Task: estimate the DFT-PBEsol result for fcc Ag ((001)-plane biaxial strain: +1.5%, cell clamped out of plane).
Answer: mean Fermi velocity 13.98 10⁵ m/s, Drude plasma energy (mean over directions) 9.084 eV, Drude plasma energy (in the basal plane) 9.086 eV, Drude plasma energy (along c) 9.080 eV, resistivity times mean free path, ρλ (mean over directions) 8.480 10⁻¹⁶ Ω m² and resistivity times mean free path, ρλ (in the basal plane) 8.464 10⁻¹⁶ Ω m²
Measurements on unstrained Ag (Fm-3m) find a plasma energy of 9.2 eV (Drude plasma energy), a plasma energy of 9.2 eV (optical constants) and a plasma energy of 9 eV (approximate, Drude plasma energy).

Task: estimate the DFT-r2SCAN result for NbTaN$_{2}$ in P4/mmm (lattice fixed to that of TaNbC$_{2}$) (remark: doubtful).
Answer: mean Fermi velocity 8.197 10⁵ m/s

Q: What does DFT-PBEsol give for cubic ReO$_{3}$ (-2.25% [110] uniaxial strain)?
A: The mean Fermi velocity is 8.776 10⁵ m/s, the Drude plasma energy (mean over directions) is 5.861 eV, the resistivity times mean free path, ρλ (mean over directions) is 12.85 10⁻¹⁶ Ω m², the energy relative to the unstrained cell is 4.857 meV/atom and the uniaxial stress, positive in tension is -5.242 GPa.
When unstrained ReO3 (Pm-3m) is measured, the plasma energy is 5.5 eV.

Q: What does WC give for Al$_{2}$CuAg in P3m1?
A: The mean Fermi velocity is 8.562 10⁵ m/s.

Task: estimate the PW91 result for TiSe in P-6m2.
Answer: mean Fermi velocity 2.187 10⁵ m/s

Q: What does optB88-vdW give for L11 CuNi?
A: The mean Fermi velocity is 3.447 10⁵ m/s.

Q: What does DFT (LDA) give for L12 Ni$_{3}$Ge in Pm$\bar{3}$m?
A: The mean Fermi velocity is 1.635 10⁵ m/s.

Task: estimate the WC result for L12 ScAl3 in Pm-3m (on the lattice of ScGa3) (remark: doubtful).
Answer: mean Fermi velocity 7.352 10⁵ m/s

Task: estimate the DFT (LDA) result for B2 CuPd in Pm$\bar{3}$m (+3% isotropic strain within the (110) plane).
Answer: mean Fermi velocity 3.840 10⁵ m/s

Q: What does DFT-PBEsol give for B2 CaCd in Pm-3m (remark: doubtful)?
A: The mean Fermi velocity is 6.528 10⁵ m/s.

Task: estimate the vdW-DF2 result for NiAl3 in P-6m2 (remark: doubtful).
Answer: mean Fermi velocity 5.708 10⁵ m/s